Calculated properties

F6 Tc1 Tl2 (space group P3̄m1); r2SCAN; rms displacement of Tl along c at 298 K 0.179 Å; root mean square atomic displacement (Tl, ⊥ c, 298 K) 0.164 Å; rms displacement of Tc along c at 298 K 0.123 Å; root mean square atomic displacement (Tc, ⊥ c, 298 K) 0.114 Å; rms displacement of F along c at 298 K 0.170 Å; root mean square atomic displacement (F, ⊥ c, 298 K) 0.167 Å
Ba1 H1 O4 Rb1 Si1 (space group P2₁); r2SCAN with spin–orbit coupling; energy separation of the spin-split valence bands 0.00 meV; conduction-electron spin splitting 0.00 meV
Mo2 Sc1 W1 (space group Fm3̄m); r2SCAN; mean atomic volume 16 A^3/atom
Rh2 Sn1 Te1 (space group P2₁/c); r2SCAN; bulk elastic modulus 132 GPa
Cd3AsI3 (space group Pm); HSE06; bulk modulus calculated with the HSE06 hybrid functional 15 GPa; elastic shear modulus μ at the HSE06 level 7 GPa; elastic modulus E at the HSE06 level 19 GPa
beta-SrCN2 (space group R-3m), N vacancy; r2SCAN with HSE06 band edges; (+1/0) level relative to the valence band maximum 3.57 eV; (+1/0) level's depth below the conduction band minimum 0.81 eV; (0/-1) level relative to the valence band maximum 4.26 eV; (0/-1) level's depth below the conduction band minimum 0.12 eV
Co2 Hf1 Y1 (space group P4/mmm); r2SCAN; interband part of Im ε(ω) at a photon energy of 3 eV 15; interband part of Im ε(ω) at a photon energy of 5 eV 11
Cr1 Rh9 Sc2 (space group P4/mmm); r2SCAN; intraband plasma frequency 4.15 eV; square root of the mean-square Fermi velocity 3.31 ×10⁵ m/s; λ × ρ0 10.8 ×10⁻¹⁶ Ω m²; lowest plasma frequency ωp 3.31 eV; maximum plasma frequency 4.51 eV; product of resistivity and electron mean free path along the most favourable axis 9.12 ×10⁻¹⁶ Ω m²
Au2 Ba1 P2 Sr1 (space group P3̄m1); PBEsol; lowest zone-center optical phonon frequency (negative if imaginary) 57.57 1/cm
Am1 O3 Ra1 (space group R3̄c); r2SCAN; energy above hull (E_hull) 0.0 meV atom⁻¹; cohesive energy 5.48 eV per atom; theoretical density 9.94 g/cm3; DFT+SOC formation energy -3.104 eV per atom
C₂₂H₁₈N₄O₂ (space group P1̄); r2SCAN+rVV10 shifted to the HSE06 gap; theoretical energy difference ΔE (absorption onset minus band gap) 0.03 eV; photon energy hν at the 10 per micron onset of direct absorption 2.58 eV; α_dir(589 nm) 0.00 per μm; photovoltaic efficiency limit of a 0.5 μm film from direct optical transitions 8.4 %
Ca2Ag2In (space group C2/c); r2SCAN; CIE L* 87; CIELAB red-green coordinate a* -1; b* 2; C* value in CIELAB color space 2
Fe2 O4 Sr1 (space group P2₁/c); r2SCAN+U (remark: without LO-TO splitting); top zone-centre optical mode 764 1/cm
Ba1 Ge2 O7 Zr1 (space group C2); r2SCAN; highest LO frequency of the IR-active modes 872 1/cm
As1 Ge2 P1 Ru4 Sr2 (space group Amm2); PBEsol; bulk elastic modulus 95 GPa
Ga4 Hf1 Sc1 (space group F4̄3m); r2SCAN; electronic density of states near the Fermi level (within about 0.2 eV) 0.337 states/eV per atom
In2 K1 O2 Rb1 (space group Cm); r2SCAN; number of electrons in occupied 4p states per Rb atom 5.9; centre of gravity of the occupied Rb 4p states with respect to the top of the valence band -11.95 eV; number of electrons in occupied 3p states per K atom 6.0; centre of gravity of the occupied K 3p states with respect to the top of the valence band -14.82 eV; number of electrons in occupied 5s states per In atom 1.3; centre of gravity of the occupied In 5s states with respect to the top of the valence band -3.77 eV
Ba2 O5 W1 (space group Pnma), cerium-on-barium substitution (site 1 of 2), 1 of 8 replaced; r2SCANh (remark: doubtful); net spin magnetization integrated over the cell 2 μ_B
Ba1 Cu2 Ge1 S3 Se1 (space group P1); HSE06 with spin–orbit coupling; intrinsic σ/τ at 900 K 0.00018 ×10¹⁸ per Ω m s
Cu6 La4 Mn1 S10 (space group P1̄), (11̄3) facet, outermost layer 2 S, subsurface La, from the bulk band edges; HSE06; surface ionization potential 5.0 eV
Tl2PbPuBr8 (space group P2/m); r2SCAN+rVV10; E(VB) − E(VB−1) in the spin channel of the valence-band maximum 0.16 eV
Ge1 Mn4 Nb2 Si1 (space group P4/mmm); PBEsol; magnetization M 0.2 μB per atom
Pr2O2Te (space group I4/mmm); GW (G0W0 from r2SCAN) (remark: 4f levels left out); theoretical band gap Eg 3.1 eV [experiment: optical gap 2.6 eV (roughly, at an unstated temperature, from a diffuse-reflectance Tauc plot, on a powder)]
Ca2SnO4 (space group Imma), O vacancy, site 8h at 0 0.04 0.25; DD-RSH-CAM (remark: further charges may be stable); (+2/+1) level relative to the valence band maximum 3.79 eV; (+2/+1) level's depth below the conduction band minimum 1.68 eV; (+1/0) level relative to the valence band maximum 4.06 eV; (+1/0) level's depth below the conduction band minimum 1.42 eV